DFT results

Task: estimate the r²SCAN result for SrLa2RhO6 in P21/c.
Answer: rigidity modulus 45.5 GPa, Young's modulus 123 GPa, Poisson's ratio (μ) 0.35, ρ 6.46 g/cc, bulk modulus B 136 GPa and universal anisotropy factor AU 1.1

Task: estimate the r²SCAN result for Sc2O3 in R-3c.
Answer: rigidity modulus 89 GPa and Young's modulus 231 GPa
Experimentally, Sc2O3 (Ia-3) has a Young's modulus of 229 GPa (powder, sonic resonance). Experimentally, Sc2O3 (cubic, Ia-3) has a shear modulus of 90 GPa (293 K).